Na2Te (space group Fm-3m), +0.8% strain applied along the [110] axis; DFT (PBEsol); shear modulus (Hill average) 11.65 GPa; Young's modulus (Hill average) 29.33 GPa; energy relative to the unstrained cell 0.134 meV/atom; uniaxial stress, positive in tension 0.245 GPa; Poisson's ratio (Hill average) 0.259
ScInN2 (space group R-3m); PET-OMat-S (machine-learned potential); shear modulus (Hill average) 107.1 GPa; Young's modulus (Hill average) 267.6 GPa; elastic constant C11 344.9 GPa; elastic constant C12 104.8 GPa; elastic constant C13 89.62 GPa; elastic constant C33 344.6 GPa
Ru3TaTi2 (space group P4/mmm); PET-OMat-S (machine-learned potential); shear modulus (Hill average) 89.56 GPa; Young's modulus (Hill average) 236.4 GPa; elastic constant C11 346.5 GPa; elastic constant C12 135.0 GPa; elastic constant C13 166.2 GPa; elastic constant C33 338.6 GPa
SnGeSi4 (space group I-4m2); PET-OMAD-S (machine-learned potential); shear modulus (Hill average) 37.25 GPa; Young's modulus (Hill average) 95.64 GPa; elastic constant C11 131.5 GPa; elastic constant C12 35.20 GPa; elastic constant C13 55.20 GPa; elastic constant C33 108.8 GPa
Nb2Hf3CN4 (space group R-3m); PET-OMAD-S (machine-learned potential); shear modulus (Hill average) 151.2 GPa; Young's modulus (Hill average) 379.7 GPa; elastic constant C11 450.5 GPa; elastic constant C12 142.6 GPa; elastic constant C13 184.9 GPa; elastic constant C33 409.4 GPa
AlAs, (001) in-plane biaxial strain of -1.5%; DFT (PBEsol); shear modulus (Hill average) 39.71 GPa; Young's modulus (Hill average) 101.6 GPa; energy relative to the unstrained cell 3.600 meV/atom; mean in-plane stress, positive in tension -1.704 GPa; Poisson's ratio (Hill average) 0.279; vs measured: unstrained AlAs (F-43m): shear modulus = 44 GPa, Young's modulus = 116 GPa, Poisson's ratio = 0.27
In2LaN3 (space group P-3m1); PET-OMAD-S (machine-learned potential); shear modulus (Hill average) 95.99 GPa; Young's modulus (Hill average) 237.1 GPa; elastic constant C11 297.5 GPa; elastic constant C12 102.2 GPa; elastic constant C13 37.02 GPa; elastic constant C33 395.9 GPa
BaMg2As2 (space group C2/m); DFT (PBEsol); shear modulus (Hill average) 34.97 GPa; Young's modulus (Hill average) 84.76 GPa; highest zone-centre vibration of the computed cell 296.5 cm⁻¹; Poisson's ratio (Hill average) 0.212; longitudinal speed of sound in a polycrystal 4.761 km/s; transverse speed of sound in a polycrystal 2.878 km/s
beta-Co; MEAM (force field); shear modulus (Hill average) 88.49 GPa; Young's modulus (Hill average) 230.6 GPa; elastic constant C11 279.9 GPa; elastic constant C12 152.3 GPa; elastic constant C44 110.2 GPa; Poisson's ratio (Hill average) 0.303; vs measured: Young's modulus = 199.7 GPa (β (fcc), 298 K), C11 = 225 GPa (298 K), C12 = 160 GPa (298 K), C44 = 92 GPa (298 K), Poisson's ratio = 0.337 (β (fcc), 298 K); Co (P63/mmc): shear modulus = 77.47 GPa (polycrystal, averaged literature data, extrapolated to 0 K with empirical linear temperature law)
BeCdSSe (space group R3m); PET-OMAD-S (machine-learned potential); shear modulus (Hill average) 26.82 GPa; Young's modulus (Hill average) 70.64 GPa; elastic constant C11 96.81 GPa; elastic constant C12 41.58 GPa; elastic constant C13 42.11 GPa; elastic constant C33 141.5 GPa
zinc-blende ZnS (space group F-43m), -2% biaxial strain in the (001) plane; DFT (PBEsol); shear modulus (Hill average) 34.10 GPa; Young's modulus (Hill average) 90.36 GPa; energy relative to the unstrained cell 5.373 meV/atom; Poisson's ratio (Hill average) 0.325; longitudinal speed of sound in a polycrystal 5.532 km/s; vs measured: unstrained ZnS (F-43m): Young's modulus = 87.6 GPa; unstrained ZnS (cubic, F-43m): shear modulus = 33 GPa (293 K, polycrystal average from single-crystal data), Poisson's ratio = 0.31 (polycrystal, 293 K); unstrained ZnS (β, F-43m): longitudinal speed of sound = 5.51 km/s
CdSe (space group Cmc21); PET-OMAD-S (machine-learned potential); shear modulus (Hill average) 14.19 GPa; Young's modulus (Hill average) 38.98 GPa; Poisson's ratio (Hill average) 0.373; longitudinal speed of sound in a polycrystal 3.527 km/s; transverse speed of sound in a polycrystal 1.586 km/s; elastic Debye temperature 175.0 K; vs measured: CdSe (P63mc): shear modulus = 15.3 GPa, Young's modulus = 41 GPa (polycrystal, 298 K), Poisson's ratio = 0.37, longitudinal speed of sound = 3.86 km/s (single crystal, 300 K, piezoelectrically active mode), transverse speed of sound = 1.59 km/s, Debye temperature = 180 K
galena (PbS), at a pressure of 3 GPa; DFT (LDA); shear modulus (Hill average) 37.37 GPa; Young's modulus (Hill average) 96.72 GPa; elastic constant C11 197.8 GPa; elastic constant C12 18.63 GPa; elastic constant C44 18.87 GPa; Poisson's ratio (Hill average) 0.294; vs measured: PbS (Fm-3m) at ambient pressure: Young's modulus = 68.95 GPa (polycrystal, PECS sintered, resonant ultrasound spectroscopy), C12 = 29.8 GPa (300 K), C44 = 24.8 GPa (300 K), Poisson's ratio = 0.267 (treated as isotropic solid); PbS (galena, Fm-3m) at ambient pressure: shear modulus = 31.9 GPa (298 K, Voigt-Reuss-Hill average); PbS (rock salt, Fm-3m) at ambient pressure: C11 = 127 GPa (300 K)
alpha-MgH2 (space group P42/mnm), at 2.5 GPa; DFT (PBEsol); shear modulus (Hill average) 27.98 GPa; Young's modulus (Hill average) 72.69 GPa; elastic constant C11 69.36 GPa; elastic constant C12 58.05 GPa; elastic constant C13 38.79 GPa
rock-salt RbBr, at a pressure of 1.5 GPa; DFT (PBE); shear modulus (Hill average) 7.44 GPa; Young's modulus (Hill average) 19.73 GPa; elastic constant C11 44.84 GPa; elastic constant C12 6.02 GPa; elastic constant C44 3.40 GPa; vs measured: RbBr (Fm-3m) at ambient pressure: shear modulus = 6.46 GPa, Young's modulus = 17 GPa (polycrystal, 298 K), C12 = 4.8 GPa (single crystal), C44 = 3.76 GPa (300 K); RbBr (rock salt, Fm-3m) at ambient pressure: C11 = 31.85 GPa (single crystal)
TiWN (space group Pmn21); PET-OMat-S (machine-learned potential); shear modulus (Hill average) 126.8 GPa; Young's modulus (Hill average) 327.0 GPa; Poisson's ratio (Hill average) 0.290; longitudinal speed of sound in a polycrystal 6.194 km/s; transverse speed of sound in a polycrystal 3.370 km/s; elastic Debye temperature 486.4 K
Ti3Al (space group P63/mmc); DFT (PBEsol); shear modulus (Hill average) 60.52 GPa; Young's modulus (Hill average) 155.8 GPa; elastic constant C11 196.8 GPa; elastic constant C12 93.09 GPa; elastic constant C13 68.61 GPa; elastic constant C33 243.9 GPa; vs measured: shear modulus = 59 GPa, Young's modulus = 145 GPa (polycrystal, 298 K, stoichiometric binary), C11 = 183.2 GPa (single crystal, rectangular parallelepiped resonance), C12 = 89 GPa (single crystal, rectangular parallelepiped resonance), C13 = 61.2 GPa, C33 = 225.1 GPa (single crystal, rectangular parallelepiped resonance)
B1 SrTe; DFT (LDA); shear modulus (Hill average) 23.50 GPa; Young's modulus (Hill average) 58.75 GPa; elastic constant C11 96.35 GPa; elastic constant C12 10.56 GPa; elastic constant C44 15.34 GPa; Poisson's ratio (Hill average) 0.250
zinc-blende AlP (space group F-43m); WC; shear modulus (Hill average) 45.50 GPa; Young's modulus (Hill average) 115.7 GPa; elastic constant C11 125.2 GPa; elastic constant C12 63.59 GPa; elastic constant C44 59.07 GPa; Poisson's ratio (Hill average) 0.271
Nb2TaZrN4 (space group P4mm); PET-OMat-S (machine-learned potential); shear modulus (Hill average) 103.8 GPa; Young's modulus (Hill average) 277.3 GPa; elastic constant C11 459.3 GPa; elastic constant C12 281.4 GPa; elastic constant C13 152.1 GPa; elastic constant C33 458.6 GPa
Zn3SeTe2 (space group C2221); Stillinger-Weber (force field); shear modulus (Hill average) 27.96 GPa; Young's modulus (Hill average) 73.85 GPa; highest zone-centre vibration of the computed cell 310.2 cm⁻¹; energy relative to the I-4m2 order -6.070 meV/atom
Al3PAs2 (space group I-4m2); PET-OMAD-S (machine-learned potential); shear modulus (Hill average) 37.45 GPa; Young's modulus (Hill average) 95.77 GPa; elastic constant C11 130.8 GPa; elastic constant C12 30.88 GPa; elastic constant C13 55.27 GPa; elastic constant C33 104.8 GPa
zinc-blende CdS (space group F-43m); DFT (PBEsol); shear modulus (Hill average) 17.50 GPa; Young's modulus (Hill average) 47.95 GPa; elastic constant C11 74.33 GPa; elastic constant C12 55.07 GPa; elastic constant C44 26.08 GPa; vs measured: CdS (P63mc): Young's modulus = 45 GPa; CdS (hexagonal, P63mc): shear modulus = 15 GPa (293 K, polycrystal average from single-crystal data)
NdLaH6 (space group R-3m); PET-OMat-S (machine-learned potential); shear modulus (Hill average) 30.93 GPa; Young's modulus (Hill average) 82.02 GPa; elastic constant C11 160.8 GPa; elastic constant C12 49.24 GPa; elastic constant C13 25.24 GPa; elastic constant C33 186.2 GPa
Mo3Nb (space group Cmmm); PET-OMAD-S (machine-learned potential); shear modulus (Hill average) 79.95 GPa; Young's modulus (Hill average) 215.0 GPa; Poisson's ratio (Hill average) 0.345; longitudinal speed of sound in a polycrystal 5.808 km/s; transverse speed of sound in a polycrystal 2.828 km/s; elastic Debye temperature 376.9 K
V2TiCN2 (space group P-6m2); SevenNet-0 (machine-learned potential); shear modulus (Hill average) 43.26 GPa; Young's modulus (Hill average) 123.0 GPa; elastic constant C11 420.6 GPa; elastic constant C12 253.6 GPa; elastic constant C13 117.9 GPa; elastic constant C33 525.8 GPa
SiGe3 (space group P-4m2); MACE-MPA-0 (machine-learned potential); shear modulus (Hill average) 43.49 GPa; Young's modulus (Hill average) 109.7 GPa; energy of mixing from Ge and Si in the Fd-3m structure 9.273 meV/atom; Poisson's ratio (Hill average) 0.261; longitudinal speed of sound in a polycrystal 5.434 km/s; transverse speed of sound in a polycrystal 3.091 km/s
Al2PAs (space group R-3m); PET-OMat-S (machine-learned potential); shear modulus (Hill average) 48.26 GPa; Young's modulus (Hill average) 124.0 GPa; elastic constant C11 155.4 GPa; elastic constant C12 59.81 GPa; elastic constant C13 69.96 GPa; elastic constant C33 156.1 GPa
3R-WSe2; rev-vdW-DF2; shear modulus (Hill average) 35.62 GPa; Young's modulus (Hill average) 86.35 GPa; elastic constant C11 191.3 GPa; elastic constant C12 38.86 GPa; elastic constant C13 14.18 GPa; vs measured: WSe2 (P63/mmc): Young's modulus = 258.6 GPa (monolayer)
InAlO3 (space group R3m); MACE-MPA-0 (machine-learned potential); shear modulus (Hill average) 83.66 GPa; Young's modulus (Hill average) 217.1 GPa; elastic constant C11 273.9 GPa; elastic constant C12 142.8 GPa; elastic constant C13 116.7 GPa; elastic constant C33 305.5 GPa
AlLuN2 (space group P4/mmm), lattice fixed to that of ScAlN2; DFT (PBEsol); shear modulus (Hill average) 217.4 GPa; Young's modulus (Hill average) 534.0 GPa; elastic constant C11 617.0 GPa; elastic constant C12 228.3 GPa; elastic constant C13 150.3 GPa
WZ InAs; PET-OMAD-S (machine-learned potential); shear modulus (Hill average) 24.34 GPa; Young's modulus (Hill average) 63.20 GPa; elastic constant C11 85.89 GPa; elastic constant C12 39.14 GPa; elastic constant C13 30.41 GPa; elastic constant C33 98.50 GPa; vs measured: InAs (F-43m): shear modulus = 28 GPa, Young's modulus = 76 GPa (polycrystal)